DFT results

C22H20Ag2F6N4O6S2 (P-1, No. 2) was studied in r2SCAN+rVV10, where its mean atoms-in-molecules (AIM) charge on Ag equals 0.68 e, its mean atoms-in-molecules (AIM) charge on C equals 0.33 e, its mean atoms-in-molecules (AIM) charge on O equals -1.39 e, its mean atoms-in-molecules (AIM) charge on N equals -1.17 e, its mean atoms-in-molecules (AIM) charge on H equals 0.07 e and its mean atoms-in-molecules (AIM) charge on S equals 3.50 e.
Au2Bi2Sb (R-3m) was studied in r2SCAN+rVV10 (remark: metallic, and in good metals electrons carry most of the heat), where its B/G equals 4.72, its longitudinal sound velocity equals 2.93 km s⁻¹, its speed of sound (transverse waves) equals 1.19 km s⁻¹, its mean sound velocity vm equals 1.35 km s⁻¹, its T_Debye equals 136 K and its minimum lattice contribution to the thermal conductivity equals 0.34 W/mK.
Within r²SCAN, CuNi3FeLa (P-6m2, No. 187) is found to have a lanthanum electric field gradient (Vzz) of 6.71 ×10²¹ V/m², an electric field gradient asymmetry η at the lanthanum nucleus of 0.00, an unsigned quadrupole coupling constant (QCC) of La of 33.4 MHz, a highest La NQR frequency of 7.16 MHz, an iron electric field gradient (Vzz) of -8.53 ×10²¹ V/m² and an electric field gradient asymmetry η at the iron nucleus of 0.00.
Within r²SCAN, Fe3Mn2 (P4/mmm, No. 123) is found to have a DOS at the Fermi level of 0.52 per eV per atom.
Within r²SCAN, Y2AgC (R-3m) is found to have a log-log slope of magnetic moment versus volume of 0.98 and a modulus of hydrostatic compression of 73.4 GPa.
Within PET-OMat-S (machine-learned potential), NaO3 (sodium ozonide) (P2_1, No. 4) (+1% uniaxial strain parallel to [001]) is found to have a volume per atom of 14.1 Å³/atom. Experimentally, unstrained NaO3 (Imm2) has a volume of 13.33 Å³/atom (diffraction).
CrH2Cl6 (C2/c, No. 15) was studied in r2SCAN+U+rVV10, where its energy above the ground-state hull equals 101 meV atom⁻¹ and its mass per unit volume equals 2.34 g/cm^3.
Ti2Pd2Cu3 (C2/m) was studied in r²SCAN, where its C44 equals 99.9 GPa, its C55 equals 56.9 GPa, its C66 equals 97.6 GPa, its C15 equals -7.4 GPa, its C25 equals 5.3 GPa and its C35 equals -4.2 GPa.
ZnCdTe2 (I-42d, No. 122) was studied in HSE06, where its theoretical Eg^dir equals 1.88 eV.
Ag2Pt5Mn (I4/mmm, No. 139) was studied in r2SCAN+SOC, where its anisotropy constant K equals 5.01 MJ/m³, its magnetocrystalline anisotropy (MCA) equals 3.9 meV per magnetic atom, its anisotropy field equals 25 T, its hardness parameter κ equals 5.03, its theoretical limit of the magnetic energy product (BH)_max equals 50 kJ/m³ and its spin magnetization μ₀M equals 0.50 T.
Pd8Al2Sb (C2/m) was studied in r²SCAN (remark: metallic, and in good metals electrons carry most of the heat), where its B/G equals 3.83, its longitudinal sound velocity equals 4.39 km s⁻¹, its speed of sound (transverse waves) equals 1.93 km s⁻¹, its mean sound velocity vm equals 2.18 km s⁻¹, its T_Debye equals 261 K and its minimum lattice contribution to the thermal conductivity equals 0.74 W/mK.
ScGe (scandium monogermanide) (Cmcm, No. 63) was studied in r²SCAN, where its volume per atom equals 19.1 Å³/atom.
SnCs2As (Pbcm, No. 57) was studied in r2SCAN+rVV10, where its barycentre of the filled part of the As 4s band referenced to the Fermi energy equals -10.64 eV, its As 4p electron count per atom (filled states) equals 4.2 and its barycentre of the filled part of the As 4p band referenced to the Fermi energy equals -2.40 eV.
Within HSE06, Y2Mg (Cmcm, No. 63) (remark: doubtful: it includes the strain energy of another functional's geometry) is found to have a ΔEf of -0.10 eV per atom.
Within LAK, BaSi2 (Pbcm) is found to have a volume per atom of 32.4 Å³/atom. In the lab, BaSi2 (P-3m1) shows a volume of 25.20 Å³/atom (diffraction).
Within r2SCAN+U, CuMn5P4O16 (P2_1, No. 4) is found to have a ΔEf of -2.31 eV per atom.
Cr4Al3 (I4/mmm) was studied in r²SCAN, where its Cr-3d N(EF) per eV per Cr atom equals 0.36 and its Al-3p N(EF) per eV per Al atom equals 0.076.
Within r2SCAN+SOC, MnHfSi (Pnma, No. 62) is found to have an anisotropy constant K of 1.46 MJ/m³ and a magnetocrystalline anisotropy (MCA) of 0.43 meV per magnetic atom.
Cr2Ta (Fd-3m, No. 227) was studied in HSE06, where its mean density of states in a window of roughly ±0.2 eV centred on EF equals 0.527 states/eV per atom, its shear modulus (VRH average) equals 57.98 GPa, its Young's modulus E in the Hill approximation equals 162.5 GPa, its elastic tensor component C11 equals 311.8 GPa, its elastic tensor component C12 equals 257.4 GPa and its elastic tensor component C44 equals 95.64 GPa.
GaCu2Ba2F12 (P-1, No. 2) was studied in r2SCAN shifted to the HSE06 gap, where its theoretical onset–gap separation (E_onset − E_gap) equals 0.08 eV, its energy at which direct absorption first reaches 10 per micrometre equals 0.89 eV and its direct optical absorption coefficient α at λ = 589 nm equals 0.35 per μm.
HgAg4F12 (Immm, No. 71) was studied in r²SCAN, where its magnitude of the spin contribution to the silver magnetic moment in the presence of SOC equals 0.49 μB.
Within PBEsol+D3(BJ), NaLiTeO4 (I-4) (+2.4% uniaxial strain along [110], other dimensions held) (remark: doubtful: it relaxed to a cell whose proportions differ from the given one's by over 8%) is found to have a strain energy of 1.215 meV atom⁻¹ and a uniaxial tensile stress (negative in compression) of 1.199 GPa.
BiSr3N (Pm-3m, No. 221) was studied in r2SCAN+rVV10, where its pressure coefficient of the band gap dE_g/dP equals -35.0 meV/GPa, its theoretical band-gap deformation potential dE_g/d ln V equals 1.73 eV, its theoretical volume deformation potential of the minimum direct band gap equals 1.73 eV and its modulus of hydrostatic compression equals 49.4 GPa.
MoNaCs2F6 (Fm-3m, No. 225) was studied in r2SCAN+U, where its mean Mo spin moment together with the spin it induces in its surroundings equals 3 μB.